DFT results

We ran hybrid DFT (HSE06) on monoclinic AgPtTeO₆ (C2/c, no. 15) and found that its computed least direct gap is 1.36 eV and its computed band gap with spin-orbit coupling is 1.27 eV.

When trigonal NaTlMoCl₆ (P3̄1c, no. 163) is calculated with hybrid DFT (HSE06), the computed least direct gap is 1.52 eV.

Measurements on SnO2 (Pbcn) find a band gap of 3.74 eV (film, optical transmission). We ran hybrid DFT (HSE06) on alpha-PbO2-type SnO₂ (Pbcn, no. 60) and found that its computed least direct gap is 3.13 eV and its computed band gap with spin-orbit coupling is 3.14 eV.

When monoclinic Rb₂CeAg₂Se₄ (C2/m, no. 12) is calculated with r2SCAN+rVV10, the computed least direct gap is 0.44 eV.

Measurements on As2S3 (amorphous) find an optical gap of 2.32 eV (298 K, Tauc gap). Measurements on As2S3 (phase not stated) find a smallest direct gap of 2.9 eV (single crystal, optical absorption and reflectivity). When anorpiment (As₂S₃) (P1̄, no. 2) is calculated with hybrid DFT (HSE06), the computed least direct gap is 2.90 eV and the computed band gap with spin-orbit coupling is 2.64 eV.

When monoclinic EuUI₆ (C2/c, no. 15) is calculated with r2SCAN+rVV10, the computed least direct gap is 0.10 eV and the computed band gap with spin-orbit coupling is 0.07 eV.

We ran r2SCAN+rVV10 on monoclinic Sr₂SiSe₄ (P2₁/m, no. 11) and found that its computed least direct gap is 2.71 eV.

When orthorhombic RbLuMnSe₃ (Cmcm, no. 63) is calculated with hybrid DFT (HSE06), the computed least direct gap is 3.10 eV.

When Ba4Cr2TaS9 (P321) is calculated with hybrid DFT (HSE06), the computed least direct gap is 1.42 eV.

When rhombohedral NaLaIn₂Cl₆ (R3, no. 146) is calculated with hybrid DFT (HSE06), the computed least direct gap is 4.40 eV and the computed band gap with spin-orbit coupling is 4.32 eV.

We ran r2SCAN+U on triclinic NiCr(PO₄)₂ (P1, no. 1) and found that its computed least direct gap is 0.25 eV.

When monoclinic NaAgBr₄ (P2₁/c, no. 14) is calculated with hybrid DFT (HSE06), the computed least direct gap is 1.16 eV and the computed band gap with spin-orbit coupling is 1.05 eV.

We ran hybrid DFT (HSE06) on triclinic Li₃BiO₃ (P1̄, no. 2) and found that its computed least direct gap is 3.52 eV, its computed band gap with spin-orbit coupling is 3.40 eV and its computed least direct gap with spin-orbit coupling is 3.49 eV.

Experimentally, Cs2CdGe3S8 (P212121) has a band gap of 3.38 eV (orthorhombic). We ran G0W0@r2SCAN, plus r2SCAN's shift by spin-orbit coupling on orthorhombic Cs₂CdGe₃S₈ (P2₁2₁2₁, no. 19) (based on the r²SCAN-rVV10 crystal structure) and found that its computed least direct gap is 4.10 eV.

When monoclinic BiCd₂SbI₄ (P2/m, no. 10) is calculated with hybrid DFT (HSE06), the computed least direct gap is 1.12 eV.

We ran r2SCAN+U on tetragonal NaCa₂CeO₄ (I4/mmm, no. 139) and found that its computed least direct gap is 1.08 eV.

When triclinic C₁₄H₈Br₂N₂O₂Re (P1̄, no. 2) is calculated with r2SCAN+rVV10, the computed least direct gap is 0.59 eV and the computed band gap with spin-orbit coupling is 0.59 eV.

We ran hybrid DFT (HSE06) on orthorhombic AgScZrSe₄ (Imma, no. 74) and found that its computed least direct gap is 0.91 eV and its computed band gap with spin-orbit coupling is 0.82 eV.

When orthorhombic K₂As₃ (Fddd, no. 70) is calculated with hybrid DFT (HSE06), the computed least direct gap is 1.19 eV and the computed band gap with spin-orbit coupling is 1.18 eV.

We ran hybrid DFT (HSE06) on hexagonal La₃MnInS₇ (P6₃, no. 173) and found that its computed least direct gap is 3.15 eV.

We ran DFT (r2SCAN) on triclinic BiCuMo₂O₈ (P1, no. 1) and found that its computed least direct gap is 1.14 eV and its computed band gap with spin-orbit coupling is 0.88 eV.

We ran r2SCAN+rVV10 on trigonal CsRbCeBr₆ (P3̄1c, no. 163) and found that its computed least direct gap is 1.45 eV.

Experiment gives CaSiN2 (Pbca) an optical gap of 4.16 eV (orthorhombic, approximate value, diffuse reflection spectrum). We ran HSEsol on CaSiN2 (Pbca) and found that its computed least direct gap is 4.78 eV.

We ran hybrid DFT (HSE06) on monoclinic LiMnP₂O₇ (C2, no. 5) and found that its computed least direct gap is 3.18 eV.